Crystal, Symmetry, Case, Theory, Remark, Formation energy [eV per atom], lab value
MgBaPF, No. 129, -, r²SCAN, -, -2.31, -
Rb2Pu2VSe6, C2/m, -, r2SCAN+rVV10, -, -1.51, -
In8As7P, No. 216, -, r2SCAN+rVV10, -, -0.36, -
RuCaC, No. 129, -, HSE06, -, 0.03, -
Na4HF3, No. 221, -, PBEsol, -, -2.08, -
δ-NaAsSe2, -, -, r²SCAN, -, -0.66, -
Zn2Ni4Ti3Hf3, No. 107, I4mm order with 44% unlike pairs, PBEsol, -, -0.31, -
Ag2ZnAuF6, P-1, -, r²SCAN, -, -1.53, -
YbVO3, P-1, -, r2SCAN+U, -, -3.10, -
Cu2Fe3SnP6O24, No. 1, -, r2SCAN+U, -, -2.04, -
Al3In4P5Sb2, No. 8, -, r2SCAN+D3(BJ)-ATM, -, -0.38, -
Zn2Hg3CdSe6, No. 8, -, LDA, doubtful: it includes the strain energy of another functional's geometry, -0.38, -
TaNb3Pt, Cmmm, -, PET-MAD-S 1.6 (machine-learned potential), -, -0.24, -
ZnCdS2, No. 115, -, r2SCAN+rVV10, -, -0.86, -
SnCaNaK, No. 216, -, PET-OMat-S (machine-learned potential), -, -0.26, -
Ni4CaAs3, No. 123, -, r²SCAN, -, -0.52, -
Pt5BaGe12, No. 12, -, r²SCAN, -, -0.39, -
Rb2Be(SO4)2·2H2O, P21/c, -, r²SCAN, -, -1.73, -
PdNi2Zn, P4/mmm, -, MACE-MPA-0 (machine-learned potential), -, -0.16, -
Zn3Mg2S3Se2, No. 160, -, LDA, doubtful: it includes the strain energy of another functional's geometry, -0.98, -
Zn6IrCa2, No. 164, -, r²SCAN, -, -0.33, -
In6PAs4Sb, No. 25, -, OFR2, -, -0.28, -
AgTl2CsCl4, No. 63, -, r2SCAN+rVV10, -, -1.33, -
Cr3CoN, Cmcm, -, r²SCAN, -, -0.11, -
Sc0.75Al0.25B2, No. 191, chemically disordered alloy, r²SCAN, -, -0.69, -
lanthanum calcium borate, No. 5, -, r²SCAN, -, -2.93, -
WMnN2, No. 194, -, PBEsol, -, -0.52, -
ZnPt4Cd3, No. 139, -, r2SCAN+SOC, -, -0.39, -
ZnAg2Pd2, No. 139, -, r²SCAN, -, -0.31, -
Rb3KCu4O4, Imm2, -, MACE-MPA-0 (machine-learned potential), -, -1.06, -
samarium oxide bromide, No. 129, -, rev-vdW-DF2, -, -2.89, "formation enthalpy -941.3 kJ/mol (with estimated heat capacities, at 298 K, by Knudsen effusion)"
beta-gallium sesquiselenide, No. 9, -, r2SCANh, -, -0.74, "Ga2Se3 (cubic, F-43m): formation enthalpy -0.8474 eV/atom (298 K)"